formula  symmetry  theory  energy above hull [meV/atom]  cohesive energy [eV/atom]  density [g/cm³]  formation energy with spin-orbit coupling [eV/atom]  measured
berthierite (FeSb2S4)  Pnma  r2SCAN meta-GGA  37  3.42  4.54  -0.336  density 4.64 g/cm³ (berthierite), formation enthalpy -0.3793 eV/atom (298.15 K, critical compilation of equilibrium and calorimetric data)